Computed values

KNaAl2Se4 (I422), element: Na; PBEsol, harmonic, at constant volume; constant-volume heat capacity at 298 K (PBEsol, harmonic approximation) 185.6 J/(mol K)
niobium metal (Nb), at 8 GPa; PET-OMAD-S (machine-learned potential); mean linear expansion coefficient α at 300 K 8.454 ppm/K; Grüneisen parameter at 300 K 1.883; isobaric heat capacity at 300 K 24.17 J/(mol K); S_298.15 35.23 J/(mol K); vs experimental value: Nb (A2 (bcc), Im-3m) at ambient pressure: linear thermal expansion coefficient = 7.31 10⁻⁶/K (273 to 373 K); Nb (Im-3m) at ambient pressure: Grüneisen parameter = 1.7, heat capacity = 24.9 J/(mol K), standard entropy = 36.27 J/(mol K) (298 K)
Sm2AlGe2 (P4/mbm); a learned potential, quasi-harmonic to first order, at constant pressure, on a structure that the potential relaxed and DFT didn't; heat capacity at constant pressure at 300 K by a learned potential 122.0 J/(mol K)
cesium tetrachloromercurate (Cs2HgCl4) (Ama2); PET-MAD, harmonic (on a structure that the potential relaxed and DFT didn't); MLIP ratio of the top to the bottom of the first phonon gap (1 if gapless) 1.16; E_ZP (ML potential) 17.9 meV atom⁻¹; vibrational entropy at 298 K by a learned potential 361.9 J/(mol K); lattice specific heat C_v at 298 K (harmonic phonons, ML potential) 170.1 J/(mol K)
Hf2OsPdSb2 (P-4m2), temperature: 300; PET-OMAD, anharmonic (SCPH), at 300 K, on a structure that the potential relaxed and DFT didn't; MLIP-based SCPH volume V at T = 300 K 20.86 Å³/atom; MLP-based SCPH phonon entropy S_ph at 300 K 222.6 J/(mol K)
L12 AuCu3, at 4 GPa; DFT (PBEsol); frequency of the lowest Γ-point optical mode (negative values denote imaginary frequencies) 131.3 cm⁻¹; mean linear expansion coefficient α at 300 K 12.01 ppm/K; Grüneisen parameter at 300 K 2.213; isobaric heat capacity at 300 K 97.64 J/(mol K); S_298.15 137.56 J/(mol K); vs experimental value: Cu0.75Au0.25 (Pm-3m) at ambient pressure: heat capacity = 24.5 J/(mol K) (298.15 K, isothermal calorimetry), standard entropy = 37.15 J/(mol K) (S(298.15 K) - S(0) from isothermal calorimetry); AuCu3 (AuCu3 I, ordered, Pm-3m) at ambient pressure: linear thermal expansion coefficient = 15.9 10⁻⁶/K (293 K)
gallium tantalate (GaTaO4) (Cmmm), element: Ta; r²SCAN, harmonic; upper-to-lower edge frequency ratio of the lowest phonon band gap (r2SCAN, 1 if no gap) 1; zero-point energy (r2SCAN) 70.5 meV atom⁻¹; vibrational contribution to the entropy at 298 K using the r²SCAN functional 109.8 J/(mol K); mean vibration frequency of tantalum atoms with the r²SCAN meta-GGA 173 cm⁻¹; mean force constant of Ta (r2SCAN) 487 N/m; RMS displacement of Ta along one axis at 0 K (r2SCAN) 0.0288 Å
Rb2LiGaF6 (Fm-3m); a learned potential, harmonic, at constant volume, on a structure that the potential relaxed and DFT didn't; lattice specific heat C_v at 298 K (harmonic phonons, ML potential) 218 J/(mol K)
B2 WMo; DFT (PBEsol); mean linear expansion coefficient α at 300 K 4.677 ppm/K; Grüneisen parameter at 300 K 1.680; isobaric heat capacity at 300 K 47.70 J/(mol K); S_298.15 61.22 J/(mol K)
Tl4(OH)Cl3 (P1); r²SCAN, harmonic, at constant volume; harmonic heat capacity C_V at 298 K (r2SCAN) 204.3 J/(mol K)
AlRh(BO3)2 (R-3), element: Al; r²SCAN, harmonic; upper-to-lower edge frequency ratio of the lowest phonon band gap (r2SCAN, 1 if no gap) 1.19; zero-point energy (r2SCAN) 110.8 meV atom⁻¹; vibrational contribution to the entropy at 298 K using the r²SCAN functional 103 J/(mol K); mean vibration frequency of aluminum atoms with the r²SCAN meta-GGA 405 cm⁻¹; mean force constant of Al (r2SCAN) 289 N/m; RMS displacement of Al along one axis at 0 K (r2SCAN) 0.0418 Å
half-Heusler titanium nickel tin (TiNiSn); PET-OMAD-S (machine-learned potential); mean linear expansion coefficient α at 300 K 9.024 ppm/K; Grüneisen parameter at 300 K 1.481; isobaric heat capacity at 300 K 69.96 J/(mol K); S_298.15 87.54 J/(mol K); vs experimental value: linear thermal expansion coefficient = 10.3 10⁻⁶/K (cubic half-Heusler, 295 K, temperature-dependent powder X-ray diffraction)
TaMoC2 (P-3m1); PET-OMAD-S (machine-learned potential); S_298.15 73.92 J/(mol K)
GaAl2PN2 (Cm); PET-OMAD-S (machine-learned potential); frequency of the lowest Γ-point optical mode (negative values denote imaginary frequencies) 164.2 cm⁻¹; mean linear expansion coefficient α at 300 K 4.200 ppm/K; Grüneisen parameter at 300 K 0.749; isobaric heat capacity at 300 K 110.70 J/(mol K); S_298.15 99.66 J/(mol K)
epsilon-indium(III) sulfide (In2S3); PET-OMAD-S (machine-learned potential); frequency of the lowest Γ-point optical mode (negative values denote imaginary frequencies) 59.69 cm⁻¹; mean linear expansion coefficient α at 300 K 9.885 ppm/K; Grüneisen parameter at 300 K 1.302; isobaric heat capacity at 300 K 116.80 J/(mol K); S_298.15 163.80 J/(mol K); vs experimental value: In2S3 (I41/amd): heat capacity = 118 J/(mol K) (298.15 K, evaluated compilation), standard entropy = 163.6 J/(mol K) (298.15 K, evaluated compilation); In2S3 (tetragonal beta, ordered-vacancy defect spinel, I41/amd): linear thermal expansion coefficient = 11.7 10⁻⁶/K (in the basal plane, 309 to 704 K, temperature-dependent synchrotron powder XRD)
LiSn3 (Pm-3m); a learned potential, harmonic, on a structure that the potential relaxed and DFT didn't; MLIP ratio of the top to the bottom of the first phonon gap (1 if gapless) 1.53; E_ZP (ML potential) 19.1 meV atom⁻¹; vibrational entropy at 298 K by a learned potential 187.2 J/(mol K)